Within HSE12, Ti4MoCo3 [P4/mmm] is found to have a theoretical band gap of 0.00 eV.
Within mBJ, rock-salt RbH [No. 225] is found to have a theoretical band gap of 5.47 eV. Measurements on RbH (Fm-3m) find an optical gap of 4.91 eV (at an unstated temperature, by optical transmission).
Within DD-r²SCANH, CaSi6N8 [Imm2] is found to have a theoretical band gap of 5.38 eV.
Cr3NiN [No. 115] was studied in HSE12, where its theoretical band gap equals 0.00 eV.
NiPd5Pt2 [I4/mmm] was studied in DFT-r2SCAN, where its theoretical band gap equals 0.00 eV.
B3P [Pa-3] was studied in DFT-HSE06, where its theoretical band gap equals 2.93 eV.
Within DFT-PBEsol, WIr3 [No. 221] is found to have a theoretical band gap of 0.00 eV.
Within DFT-HSE06, YBi15O24 [No. 6] is found to have a theoretical band gap of 2.44 eV.
GaCrV3Se8 [R3m] was studied in DFT-HSE06, where its theoretical band gap equals 0.58 eV.
Within AM05, BaHfAsPO8 [No. 8] ((100) plane strained biaxially by +1.6%) is found to have a theoretical band gap of 4.40 eV.
Within DFT-r2SCAN, Mn3Ir4 [No. 146] is found to have a theoretical band gap of 0.00 eV.
ZnAt2 [No. 137] was studied in RS-DDH, where its theoretical band gap equals 2.65 eV.